Computed values

Q: What does r²SCAN give for tetragonal potassium aluminum tetrafluoride (P4/mmm, tetragonal)?
A: The formation energy per atom is -3.56 eV/atom.

Task: estimate the GGA-PBEsol result for BaAgTeF (P4/nmm).
Answer: bulk modulus 49 GPa

Q: What does r2SCAN+rVV10 give for orthorhombic TlBiCu2O4 (Imm2, orthorhombic)?
A: The calculated band gap is 0.51 eV.

Task: estimate the r2SCAN+rVV10 result for orthorhombic TlAuS (Cmcm, orthorhombic).
Answer: crystal density 9.22 g/cm^3, formation energy ΔEcp relative to the most competing phases 44 meV/atom and atomisation energy per atom 3.35 eV/atom

Task: estimate the GGA-PBE result for BaSi (Cmcm).
Answer: mean atomic volume 31.5 A^3/atom
In experiments on BaSi (Cmcm), the volume is 30.97 Å³/atom (diffraction).

Task: estimate the GGA-PBEsol result for Ru2RhPt (P4mm).
Answer: bulk resistivity at room temperature 10.0 μΩ·cm

Q: What does a calculation of effective masses (r2SCAN on HSE06's structure, without spin-orbit coupling) give for orthorhombic Sr3SnSeS3 (Pmn21, orthorhombic)?
A: The smallest principal effective mass of holes is 0.11 mₑ, the hole effective mass in the heaviest direction is 27.88 mₑ, the splitting between the top two valence bands at the VBM is 0.38 eV, the minimum energy separation to the next conduction band for states near the CBM is 0.05 eV, the minimum VB1–VB2 splitting over states near the VBM is 0.08 eV and the energy separation between the CBM and the opposite-spin conduction band edge is 0.00 eV.

Task: estimate the rev-vdW-DF2 result for alpha-lead monoxide (P4/nmm, tetragonal) (-1.5% biaxial strain in the (001) plane, other dimensions held).
Answer: calculated smallest valence-to-conduction band gap at the same k-point 2.074 eV
Experimentally, unstrained PbO (P4/nmm) has a smallest direct gap of 2.84 eV (300 K, optical absorption).

Task: estimate the anisotropic Eliashberg theory in PBEsol result for tetragonal MoTcZn (I4mm, tetragonal).
Answer: superconducting transition temperature from anisotropic Eliashberg theory 12.8 K

Task: estimate the r²SCAN result for HfNbSi4 (P6222).
Answer: magnetization M 0.00 μB per atom

Task: estimate the r²SCAN result for TaO(AsO4) (P212121).
Answer: bulk modulus 57 GPa

Q: What does r2SCAN+rVV10 give for K2Ni3As3 (P-6m2)?
A: The mean atomic volume is 21.2 A^3/atom.